First-principles data

compound  symmetry  system  theory  result
Cs₂NaYI₆  P2₁/c, #14  -  an estimate of Ce³⁺'s light (PBEsol ΔSCF and a learned potential's force constants)  estimated ΔE_Stokes(Ce³⁺) 0.12 eV; estimated FWHM of each of the two Ce³⁺ emission bands at 300 K 133 meV
LaTeI  Pmmn, #59  -  an estimate of Ce³⁺'s light (r2SCAN+U ΔSCF and a learned potential's force constants)  estimated ΔE_Stokes(Ce³⁺) 0.19 eV; estimated FWHM of each of the two Ce³⁺ emission bands at 300 K 167 meV
Ca₃Al₂O₆ (tricalcium aluminate)  I4/mmm, #139  site: Ca1  an estimate of Ce³⁺'s light (PBEsol ΔSCF and a learned potential's force constants)  estimated ΔE_Stokes(Ce³⁺) 0.22 eV